At the r2SCAN+rVV10, harmonic level, ScAlSe3 in C2/m, #12 shows a band-edge frequency ratio f_upper/f_lower of the first phononic bandgap calculated with r2SCAN (1 if no gap exists) of 1.06, a r2SCAN ZPE of 34.8 meV atom⁻¹ and a S_vib(298 K, r2SCAN) of 164.5 J/(mol K). At the PBEsol, quasi-harmonic to first order, at constant pressure level, Th2PtGe2 in P63mc, #186 shows an isobaric heat capacity C_p at 300 K (PBEsol) of 123.5 J/(mol K). At the PBEsol level, Li2AgSn in F-43m, #216 shows a lowest Γ-point phonon frequency excluding acoustic modes (imaginary reported as negative) of 127.4 cm-1, an average linear thermal expansion coefficient at 300 K of 21.74 ×10⁻⁶ K⁻¹, a thermodynamic Grüneisen parameter γ_th at 300 K of 1.587, an isobaric heat capacity at 300 K of 94.56 J/(mol K) and an entropy at 298.15 K of 130.88 J/(mol K). At the PET-OMat, harmonic (on a structure that the potential relaxed and DFT didn't) level, KCrSn2O6 in P2/m, #10 shows an upper edge divided by lower edge of the lowest-frequency gap in the phonon spectrum computed with a machine-learning force field (1 without a gap) of 1, an E_ZP (ML potential) of 63.4 meV atom⁻¹, a vibrational entropy at 298 K by a learned potential of 198 J/(mol K) and a constant-volume heat capacity C_V at 298 K (MLIP, harmonic approximation) of 195 J/(mol K). At the PBEsol level, rock-salt niobium monocarbide (NbC) (at 6 GPa) shows an average linear thermal expansion coefficient at 300 K of 5.004 ×10⁻⁶ K⁻¹, a thermodynamic Grüneisen parameter γ_th at 300 K of 1.851, an isobaric heat capacity at 300 K of 36.92 J/(mol K) and an entropy at 298.15 K of 33.92 J/(mol K). Measurements on NbC (Fm-3m) at ambient pressure find a linear thermal expansion coefficient of 6.5 10⁻⁶/K (298 K), a heat capacity of 8.92 cal/(mol K) (298 K) and a standard entropy of 34.98 J/(mol K) (single crystal, 298 K). At the PET-OMAD-S (machine-learned potential) level, InBP2 in P-4m2, #115 shows an average linear thermal expansion coefficient at 300 K of 3.608 ×10⁻⁶ K⁻¹, a thermodynamic Grüneisen parameter γ_th at 300 K of 0.565, an isobaric heat capacity at 300 K of 80.12 J/(mol K) and an entropy at 298.15 K of 88.00 J/(mol K). At the r2SCAN, harmonic, at constant volume level, Ca4PtO6 in R-3c, #167 (element: Ca) shows a harmonic heat capacity at 298 K by r2SCAN of 222 J/(mol K). At the PET-OMAD-S (machine-learned potential) level, face-centered cubic technetium (Tc) shows an average linear thermal expansion coefficient at 300 K of 6.703 ×10⁻⁶ K⁻¹, a thermodynamic Grüneisen parameter γ_th at 300 K of 1.898, an isobaric heat capacity at 300 K of 24.20 J/(mol K) and an entropy at 298.15 K of 35.80 J/(mol K). Experimentally, Tc (P63/mmc) has a heat capacity of 24.252 J/(mol K) (298 K). Experimentally, Tc (hcp, P63/mmc) has a linear thermal expansion coefficient of 8.06 10⁻⁶/K. At the PBEsol, harmonic level, UMoB4 in P6/mmm, #191 shows a top-to-bottom frequency ratio of the lowest-lying gap in the PBEsol phonon spectrum (1 when there is no gap) of 1.72, a harmonic ZPVE at the GGA-PBEsol level of 86.2 meV atom⁻¹ and a phonon entropy at 298 K calculated with the PBEsol functional of 93.6 J/(mol K). According to PBEsol, harmonic, Rb4(N3)3I in Im-3 has a top-to-bottom frequency ratio of the lowest-lying gap in the PBEsol phonon spectrum (1 when there is no gap) of 1.1, a harmonic ZPVE at the GGA-PBEsol level of 75.4 meV atom⁻¹ and a phonon entropy at 298 K calculated with the PBEsol functional of 486 J/(mol K). At the a learned potential, harmonic, at constant volume, on a structure that the potential relaxed and DFT didn't level, RbNaCdTe2 in I-4m2 (element: Rb) shows a constant-volume heat capacity C_V at 298 K (MLIP, harmonic approximation) of 121.5 J/(mol K). According to PET-OMAD-S (machine-learned potential), L21 ScAu2In has a lowest Γ-point phonon frequency excluding acoustic modes (imaginary reported as negative) of 72.64 cm-1, an average linear thermal expansion coefficient at 300 K of 16.52 ×10⁻⁶ K⁻¹, a thermodynamic Grüneisen parameter γ_th at 300 K of 2.528, an isobaric heat capacity at 300 K of 100.68 J/(mol K) and an entropy at 298.15 K of 186.80 J/(mol K). According to PBE, bcc sodium (Na) (remark: doubtful) has an average linear thermal expansion coefficient at 300 K of 55.29 ×10⁻⁶ K⁻¹, a thermodynamic Grüneisen parameter γ_th at 300 K of 1.148, an isobaric heat capacity at 300 K of 26.29 J/(mol K) and an entropy at 298.15 K of 48.74 J/(mol K). In experiments on it, the linear thermal expansion coefficient is 71 10⁻⁶/K (253 to 373 K), the Grüneisen parameter is 1.2 (bcc), the heat capacity is 28.24 J/(mol K) (bcc, 298 K) and the standard entropy is 51.3 J/(mol K) (298.15 K, evaluated compilation). According to PBEsol, MgHg2Te3 in P3m1 has a lowest Γ-point phonon frequency excluding acoustic modes (imaginary reported as negative) of 19.03 cm-1, an average linear thermal expansion coefficient at 300 K of 4.186 ×10⁻⁶ K⁻¹, a thermodynamic Grüneisen parameter γ_th at 300 K of 0.423, an isobaric heat capacity at 300 K of 145.26 J/(mol K) and an entropy at 298.15 K of 291.60 J/(mol K). According to PET-OMAD-S (machine-learned potential), beta-lithium nitride (Li3N) has an entropy at 298.15 K of 56.72 J/(mol K). As measured, Li3N (P6/mmm) has a standard entropy of 65.7 J/(mol K) (298.15 K, calorimetry). According to PBEsol, Cu in Fm-3m has an average linear thermal expansion coefficient at 300 K of 14.14 ×10⁻⁶ K⁻¹, a thermodynamic Grüneisen parameter γ_th at 300 K of 2.033, an isobaric heat capacity at 300 K of 24.24 J/(mol K) and an entropy at 298.15 K of 31.24 J/(mol K). Experiment gives it a linear thermal expansion coefficient of 16.8 10⁻⁶/K (hard-drawn), a Grüneisen parameter of 1.96 (derived from expansion, compressibility and heat capacity), a heat capacity of 24.5 J/(mol K) (fcc, 293 K) and a standard entropy of 33.15 J/(mol K) (298.15 K). According to PBEsol, quasi-harmonic to first order, at constant pressure, GdAcO3 in Pnma, #62 has an isobaric heat capacity C_p at 300 K (PBEsol) of 109.0 J/(mol K). At the a learned potential, harmonic, at constant volume, on a structure that the potential relaxed and DFT didn't level, LiWSbO6 in P-421m, #113 shows a constant-volume heat capacity C_V at 298 K (MLIP, harmonic approximation) of 160.2 J/(mol K). At the PET-OMAD-S (machine-learned potential) level, indium(III) antimonide (InSb) shows an average linear thermal expansion coefficient at 300 K of 0.430 ×10⁻⁶ K⁻¹, a thermodynamic Grüneisen parameter γ_th at 300 K of 0.051, an isobaric heat capacity at 300 K of 48.34 J/(mol K) and an entropy at 298.15 K of 87.62 J/(mol K). When InSb (F-43m) is measured, the linear thermal expansion coefficient is 4.7 10⁻⁶/K (sphalerite, 300 K), the Grüneisen parameter is 0.56 (high-temperature value, thermal expansion), the heat capacity is 49.6 J/(mol K) (300 K, listed as cv) and the standard entropy is 86.2 J/(mol K) (zincblende, 298 K). According to self-consistent phonons (a learned potential corrected by r2SCAN, on DFT's structure as the potential relaxed it when warm), Sr4N2HBr in R-3m has a temperature above which the structure is dynamically stable by SCPH with a machine-learning potential corrected to r2SCAN of 0.0 K, a static ω of the softest cell-doubling phonon (T = 300 K, SCPH, r²SCAN-corrected ML potential) of 25 cm-1, a static frequency of the lowest Γ-point optical phonon at 300 K from SCPH with an r2SCAN-corrected potential of 41 cm-1, a lowest static phonon frequency in the supercell at 300 K (SCPH, r2SCAN-corrected potential) of 25 cm-1, a S_vib (300 K, SCPH, r2SCAN-corrected MLIP) of 240.8 J/(mol K) and a vibrational free energy at 300 K from SCPH with an r2SCAN-corrected potential of -4.8 meV atom⁻¹. At the PET-OMAD-S (machine-learned potential) level, InTe in Fm-3m (at 6 GPa) shows an average linear thermal expansion coefficient at 300 K of 12.45 ×10⁻⁶ K⁻¹, a thermodynamic Grüneisen parameter γ_th at 300 K of 1.895, an isobaric heat capacity at 300 K of 49.84 J/(mol K) and an entropy at 298.15 K of 90.72 J/(mol K). As measured, InTe (I4/mcm) at ambient pressure has a heat capacity of 50.68 J/(mol K) (298.15 K, adiabatic calorimetry) and a standard entropy of 25.26 cal/(mol K) (298 K). According to PBEsol, bcc potassium metal (K) (at 4 GPa) has an isobaric heat capacity at 300 K of 25.30 J/(mol K) and an entropy at 298.15 K of 51.48 J/(mol K). Measurements on K (Im-3m) at ambient pressure find a heat capacity of 29.58 J/(mol K) (298.15 K). Measurements on K (bcc, Im-3m) at ambient pressure find a standard entropy of 64.68 J/(mol K) (298 K). According to PBEsol+DMFT at 600 K with a fixed double counting, KCo4Se4 in Cmmm, #65 (double counting: fixed, kelvin: 600) has a DMFT magnetic-ion character of the band-edge states (lesser of the two edge values, 0 if there is no gap or a broad band defines it) of 0.0 % and an electronic heat capacity coefficient by DMFT of 109.8 mJ/(mol K²). According to PET-OMAD-S (machine-learned potential), Al3PSb2 in Imm2, #44 has a lowest Γ-point phonon frequency excluding acoustic modes (imaginary reported as negative) of 63.22 cm-1, an average linear thermal expansion coefficient at 300 K of 3.714 ×10⁻⁶ K⁻¹, a thermodynamic Grüneisen parameter γ_th at 300 K of 0.464, an isobaric heat capacity at 300 K of 133.32 J/(mol K) and an entropy at 298.15 K of 177.72 J/(mol K).